DFT results

As measured, Bi2WO6 (Pca21) has a = 5.437, b = 16.43, c = 5.458 Å (diffraction, on the paper's own axes). We ran HSE06+D3 on russellite bismuth tungstate and found that its cell length a is 5.401 Å, its b lattice parameter is 16.346 Å and its lattice parameter c is 5.406 Å. We ran PBE0 on Ba2ZnSi2O7 in C2/c and found that its cell length a is 8.446 Å, its b lattice parameter is 10.750 Å, its lattice parameter c is 8.462 Å and its angle between the a and c axes is 110.88 deg. In experiments on unstrained Fe3Ge (P63/mmc), a = 5.175, c = 4.226 Å. When D019 Fe3Ge in P63/mmc (-2.4% biaxial strain in the (0001) plane) is calculated with DFT-PBEsol, the cell length a is 4.936 Å, the lattice parameter c is 4.211 Å, the calculated density is 8.974 g/cm³, the average nearest-neighbor distance ⟨d_NN⟩ is 2.432 Å, the shortest Ge–X distance (X in the first shell) is 2.468 Å and the maximum first-shell bond length around germanium is 2.558 Å. When SrZr2Pt2 in No. 139 is calculated with DFT-r2SCAN, the cell length a is 4.688 Å and the lattice parameter c is 10.83 Å. We ran r2SCAN+D3(BJ) on substitutional C on the S site (site 4 of 4) in Ta2CuS4 in No. 156 (1 in 16) and found that its cell length a is 3.339 Å, its lattice parameter c is 12.56 Å, its ⟨d_NN⟩ at the dopant site is 1.922 Å and its relative change in volume per atom is -0.892 %. We ran DFT-r2SCAN on LaZnSi in No. 187 (+3% biaxial strain in the (0001) plane) and found that its cell length a is 4.336 Å, its lattice parameter c is 4.340 Å, its calculated density is 5.461 g/cm³, its average nearest-neighbor distance ⟨d_NN⟩ is 2.773 Å, its shortest La–X distance (X in the first shell) is 3.313 Å and its maximum first-shell bond length around lanthanum is 3.313 Å. When Ba2SrSeO6 in No. 225 is calculated with DFT-HSE06, the cell length a is 8.355 Å, the calculated density is 6.119 g/cm³, the average nearest-neighbor distance ⟨d_NN⟩ is 2.090 Å and the minimum interatomic distance is 1.798 Å. In experiments on ZrPd3 (P63/mmc), a = 5.612, c = 9.235 Å. We ran rev-vdW-DF2 on D024 ZrPd3 and found that its cell length a is 5.646 Å and its lattice parameter c is 9.279 Å. We ran DFT-r2SCAN on In substituting for B in Ni2B in I4/mcm (1 in 8) and found that its cell length a is 5.110 Å, its lattice parameter c is 4.301 Å, its average of the 10 shortest interatomic distances from the doping site is 2.415 Å and its relative change in volume per atom is 9.745 %. We ran DFT-r2SCAN on Ca2AuGa3 in No. 8 (-0.8% uniaxial strain along [001]) and found that its cell length a is 10.57 Å, its b lattice parameter is 4.452 Å, its lattice parameter c is 7.203 Å, its calculated density is 6.402 g/cm³, its average nearest-neighbor distance ⟨d_NN⟩ is 2.771 Å and its shortest Ga–X distance (X in the first shell) is 2.609 Å. We ran DFT-PBEsol on YMnFeSi2 in No. 22 (I-4m2 order) and found that its cell length a is 5.440 Å, its b lattice parameter is 5.441 Å, its lattice parameter c is 10.04 Å, its calculated density is 5.719 g/cm³ and its average nearest-neighbor distance ⟨d_NN⟩ is 2.443 Å. When F substituting for O (site 2 of 6) in NbTi3O8 in Pmm2 (1 in 16) is calculated with DFT-r2SCAN, the cell length a is 3.875 Å, the b lattice parameter is 6.135 Å, the lattice parameter c is 8.882 Å, the average of the 2 shortest interatomic distances from the doping site is 1.954 Å and the relative change in volume per atom is 1.035 %. When CsUO3Br in No. 11 (+3% uniaxial strain along [010]) is calculated with DFT-r2SCAN, the cell length a is 7.715 Å, the b lattice parameter is 4.312 Å, the lattice parameter c is 9.257 Å, the calculated density is 5.583 g/cm³, the average nearest-neighbor distance ⟨d_NN⟩ is 2.289 Å and the shortest Br–X distance (X in the first shell) is 3.074 Å. In the lab, CdIn2S4 (spinel, Fd-3m) shows a density of 4.934 g/cm³ (X-ray density). We ran DFT-r2SCAN on cadmium indium sulfide in No. 121 and found that its cell length a is 5.587 Å, its lattice parameter c is 11.65 Å, its calculated density is 4.295 g/cm³, its average nearest-neighbor distance ⟨d_NN⟩ is 2.492 Å, its shortest In–X distance (X in the first shell) is 2.483 Å and its maximum first-shell bond length around indium is 2.483 Å. When MnIr3 in No. 123 (+2.25% biaxial strain in the (110) plane) is calculated with DFT-PBEsol (remark: not the ground state), the cell length a is 3.795 Å, the lattice parameter c is 3.861 Å, the calculated density is 18.87 g/cm³, the average nearest-neighbor distance ⟨d_NN⟩ is 2.639 Å, the shortest Mn–X distance (X in the first shell) is 2.639 Å and the maximum first-shell bond length around manganese is 2.726 Å. As measured, ZrSnS3 (Pnma) has a = 9.188, b = 3.717, c = 13.839 Å (diffraction, on the paper's own axes). We ran r2SCAN+rVV10 on ZrSnS3 in No. 62 and found that its cell length a is 9.303 Å, its b lattice parameter is 3.728 Å and its lattice parameter c is 13.830 Å. When Co5Pd in No. 164 (at 15 GPa) is calculated with DFT-r2SCAN, the cell length a is 2.500 Å, the lattice parameter c is 12.10 Å, the calculated density is 10.16 g/cm³, the average nearest-neighbor distance ⟨d_NN⟩ is 2.426 Å, the shortest Co–X distance (X in the first shell) is 2.404 Å and the maximum first-shell bond length around cobalt is 2.601 Å. In the lab, Li2SiO3 (Cmc21) shows a = 9.394, b = 5.404, c = 4.649 Å (298 K, diffraction, on the paper's own axes). When lithium metasilicate in No. 36 is calculated with optB88-vdW, the cell length a is 9.386 Å, the b lattice parameter is 5.384 Å and the lattice parameter c is 4.701 Å. We ran DFT-r2SCAN on HfNbCN in No. 99 and found that its cell length a is 3.187 Å and its lattice parameter c is 18.14 Å. When Mn3Pt in No. 223 (spins up-up-down) is calculated with DFT-PBEsol, the cell length a is 4.621 Å, the calculated density is 12.12 g/cm³ and the average nearest-neighbor distance ⟨d_NN⟩ is 2.368 Å. We ran DFT-PBEsol on AuCuF6 in P21/c and found that its cell length a is 5.375 Å, its b lattice parameter is 5.503 Å, its lattice parameter c is 9.383 Å, its calculated density is 5.467 g/cm³, its average nearest-neighbor distance ⟨d_NN⟩ is 1.951 Å and its conventional unit cell angle β is 124.9 deg. When Cu2CdTiS2Te2 in No. 42 (at 2 GPa) is calculated with DFT-r2SCAN, the cell length a is 8.179 Å, the b lattice parameter is 8.109 Å, the lattice parameter c is 11.29 Å, the calculated density is 5.384 g/cm³, the average nearest-neighbor distance ⟨d_NN⟩ is 2.388 Å and the average nearest-neighbor distance at the 4-coordinate Ti site is 2.449 Å. Experiment gives unstrained CaO (Fm-3m) a density of 3.3 g/cm³ (298 K). Experiment gives unstrained CaO (cubic, Fm-3m) a = 4.81 Å (powder, 298 K, X-ray diffraction). We ran DFT-r2SCAN on calcium oxide (-2% biaxial strain in the (111) plane) and found that its cell length a is 4.764 Å, its calculated density is 3.446 g/cm³, its average nearest-neighbor distance ⟨d_NN⟩ is 2.382 Å, its shortest Ca–X distance (X in the first shell) is 2.382 Å, its maximum first-shell bond length around calcium is 2.382 Å and its strain component in the direction normal to (111) is 1.170 %. When La2YIn3S6 in No. 12 is calculated with DFT-HSE06, the cell length a is 7.205 Å, the b lattice parameter is 12.47 Å, the lattice parameter c is 7.835 Å, the calculated density is 4.478 g/cm³, the average nearest-neighbor distance ⟨d_NN⟩ is 2.893 Å and the conventional unit cell angle β is 107.8 deg. When silicon monotelluride in No. 36 is calculated with r2SCAN+rVV10, the cell length a is 3.843 Å, the b lattice parameter is 14.71 Å, the lattice parameter c is 4.066 Å, the calculated density is 4.498 g/cm³, the average nearest-neighbor distance ⟨d_NN⟩ is 2.454 Å and the shortest interatomic distance involving Si is 2.368 Å. When Zn substituting for Cu in CuInHfSe4 in Imma (1 in 4) is calculated with DFT-r2SCAN, the cell length a is 7.635 Å, the b lattice parameter is 7.812 Å, the lattice parameter c is 11.23 Å, the average of the 4 shortest interatomic distances from the doping site is 2.474 Å and the relative change in volume per atom is 0.626 %. When BaAu3Ge in No. 12 is calculated with DFT-r2SCAN, the cell length a is 9.227 Å, the b lattice parameter is 9.261 Å and the lattice parameter c is 5.501 Å. When substitutional Cr on the Co site in CoHfF6 in No. 225 (1 in 4) is calculated with DFT-r2SCAN, the cell length a is 8.046 Å and the relative change in volume per atom is 0.694 %. When substitutional Fe on the Al site (next to 3 C) in Al6C3N2 in No. 166 (1 in 24) is calculated with DFT-r2SCAN (remark: doubtful: the k-mesh, or the interpolation on it, may be too coarse), the cell length a is 3.253 Å, the lattice parameter c is 40.20 Å, the average of the 3 shortest interatomic distances from the doping site is 1.926 Å and the relative change in volume per atom is -0.339 %. When substitutional Zr on the Gd site in gadolinium tetraboride in No. 127 (1 in 8) is calculated with DFT-PBEsol, the cell length a is 7.064 Å, the lattice parameter c is 3.993 Å, the average of the 18 shortest interatomic distances from the doping site is 2.783 Å and the relative change in volume per atom is -1.227 %. Experiment gives Pd(IO3)2 (Pbca) a = 5.839, b = 6.037, c = 15.071 Å (293 K, diffraction, on the paper's own axes). When palladium iodate in No. 61 is calculated with r2SCAN+rVV10, the cell length a is 5.858 Å, the b lattice parameter is 5.947 Å and the lattice parameter c is 14.876 Å. When Cd4ZnSSe4 in No. 160 is calculated with DFT-r2SCAN, the cell length a is 4.227 Å, the lattice parameter c is 52.11 Å, the calculated density is 5.331 g/cm³ and the average nearest-neighbor distance ⟨d_NN⟩ is 2.560 Å.